Simulation summary

r2SCAN+rVV10 and r2SCAN run on AgAlSiSe4 in I-4, #82 finished: largest thickness-shear coupling k² = 1.7 %, maximum e_31,f = 0.20 C/m², highest figure of merit for piezoelectric energy harvesting = 0.55 GPa
r2SCAN+U shifted to the HSE06 gap run on FePtGaO6 in P-31c, #163 finished: theoretical absorption threshold measured from the band-gap energy = 0.06 eV, direct absorption onset at α = 10 μm⁻¹ = 0.63 eV, direct absorption coefficient at 589 nm = 29 per μm, η_max of an ideal 0.5 μm thick solar cell (direct transitions only) = 16.5 %
r2SCAN run on Y2CoPdAl4 in Amm2, #38 finished: 450 nm reflectance = 54 %, 550 nm reflectance = 52 %, 633 nm reflectance = 55 %, 650 nm reflectance = 56 %
r2SCAN run on BaMn3Ge2 in P6_3/mmc, #194 finished: bulk elastic modulus = 58 GPa
r2SCAN+rVV10 run on film of LaSn3(100) on Cu3NbS4(100) finished: closest atomic contact across the interface = 2.55 Å
r2SCAN run on Cu3As in Pm-3m, #221 finished: cell volume per atom = 23.2 Å³ per atom; vs expt.: Cu3As (P-3c1): volume = 13.48 Å³/atom (diffraction)
r2SCAN run on Mg2PdAu8 in C2/m finished: density of states at the Fermi energy including spin-orbit interaction = 0.27 per eV per atom
HSE06 run on Mg7Cd8Zn16SnTe32 in P-42m, #111 finished: E_f = -0.67 eV per atom
r2SCAN run on C40 NbSi2 finished: median phonon energy weighted by contribution to the resistivity at 77 K = 23 meV
r2SCAN + spin-orbit coupling run on Fr4TiSe4 in I-42m, #121 finished: depth of the split-off band below the valence-band maximum = 0.31 eV, spin splitting of the valence band = 6 meV, k-linear spin-splitting coefficient of the valence band = 0.11 eV Å, spin-splitting energy ΔE (CB) = 2 meV, spin-splitting coefficient α for conduction electrons = 0.05 eV Å
r2SCAN+rVV10 run on Tl2BeBr4 in P2_1/m, #11 finished: C11 = 31.3 GPa, C12 = 7.1 GPa, C13 = 12.6 GPa, C22 = 38.8 GPa, C23 = 11.0 GPa, C33 = 35.9 GPa
HSE06 + spin-orbit coupling run on defect chalcopyrite HgAl2Te4 finished: intrinsic Seebeck coefficient at 900 K with DOS scattering = -607 μV/K